AlPd₂Mn₂ (I4/mmm) by r2SCAN => mean atomic volume 14.5 Å³/atom
MgLi₂F₄ (R3̄m) by r²SCAN+rVV10 => mean atomic volume 11.1 Å³/atom
BeHfSi (P63/mmc) by PET-OMAD-S (machine-learned potential) (remark: without LO-TO splitting) => maximum zone-center phonon frequency (no LO-TO splitting) 695 cm⁻¹
PdKH₄ (Cmcm) by r²SCAN+rVV10 => ΔHf -0.14 eV/atom
GaTeCl (Pnnm) by HSE06 => calculated VBM–CBM gap 3.03 eV
Pd2MnSn (Fm-3m) by r2SCAN => maximum local magnetic moment 4.21 Bohr magnetons, saturation magnetisation μ_0M_s 0.78 T, abs((N_↑ − N_↓)/(N_↑ + N_↓)) at EF 10 %; vs experiment: ordered moment = 4.23 μB (for Mn, magnetic and neutron diffraction study), net moment = 1.06 μB/atom
ZnNaAs (P4/nmm) by PET-OMAD-S (machine-learned potential) => elastic stiffness coefficient c44 21.23 GPa, highest Gamma-point phonon wavenumber of the calculated cell 223.1 cm⁻¹, Poisson's ratio (Hill) 0.261, longitudinal sound velocity vl (polycrystalline) 3.934 km/s, transverse wave speed cT in a polycrystalline solid 2.237 km/s, θD from the mean sound velocity 272.8 K
CuSe2 (Pa-3) by r2SCAN => mean atomic volume 19.2 Å³/atom; vs experiment: CuSe2 (Pnnm): volume = 20.40 Å³/atom (diffraction)
HfScLaO₅ (C2/c) by PBE => net magnetic moment μ 0.00 Bohr magnetons per atom
rock-salt HfC (Fm3̄m), (110) biaxial strain, ε = -1% by PBEsol => average DOS within approximately ±0.2 eV of the Fermi level 0.145 states/eV per atom, Drude plasma energy ħω_p averaged over directions 3.526 eV, orientationally averaged ρλ figure of merit 27.32 10⁻¹⁶ Ω m², E(ε) − E(0) 4.283 meV per atom, direction-averaged in-plane stress σip (positive for tension) -5.749 GPa
PdSO₄ (C2/c) by r2SCAN => calculated smallest valence-to-conduction band separation at the same k-point 1.47 eV
NaScW2O8 (P2) by r2SCAN => mass density 6.56 g/cc, energy relative to competing phases 8 meV per atom, cohesive energy (E_coh) 6.33 eV/atom; vs experiment: NaScW2O8 (P2/c): density = 6.34 g/cm³ (single crystal)
LiI (Fm3̄m), +2% uniaxial deformation along [001] by PBE => frequency of the lowest Γ-point optical mode (negative values denote imaginary frequencies) 42.03 cm⁻¹
GeSiO4 (I-4), In substituting for Si, under +2.25% of biaxial strain in the (001) plane, 1 in 4 by LDA => calculated largest energy gap near the Fermi level 3.991 eV, calculated electronic gap between occupied and empty levels 0.086 eV
ZrHf₃CsN₅(0001) surface (P6₃mc) by r²SCAN+rVV10 => surface energy γ 0.22 J/m²
GaAuPdSb (P3m1) by PBEsol => frequency of the lowest Γ-point optical mode (negative values denote imaginary frequencies) 66.74 cm⁻¹
VLiCs₂S₄ (Fddd) by r²SCAN+rVV10 => mass density 3.13 g/cc, energy relative to competing phases -32 meV per atom, cohesive energy (E_coh) 3.97 eV/atom
PdMnO₄ (I4₁md) by r2SCAN => mass density 6.32 g/cc, energy relative to competing phases 29 meV per atom, cohesive energy (E_coh) 4.31 eV/atom
SrLaTcN4 (Pnma) by r²SCAN+rVV10 => ΔHf -1.11 eV/atom
W₂MoHf₃C₃N₃ (P31m) by PBEsol => average DOS within approximately ±0.4 eV of the Fermi level 0.364 states/eV per atom, mixing energy relative to HfMoCN and HfWCN in the P3m1 structure -1.333 meV per atom
Nb₂Al₂Pb₃BaO₁₂ (I4mm) by SevenNet-l3i5 (machine-learned potential) => frequency of the lowest Γ-point optical mode (negative values denote imaginary frequencies) -104.4 cm⁻¹
rock-salt RbH (Fm3̄m) by LDA => mean atomic volume 24.2 Å³/atom; vs experiment: volume = 27.35 Å³/atom (298 K, diffraction)
Ni₃Hf₃Sb₄ (R3m), ISPIN = 1 by r2SCAN => mean atomic volume 21.2 Å³/atom
SnLi₂F₆ (P3̄1m) by r2SCAN => ΔHf -2.99 eV/atom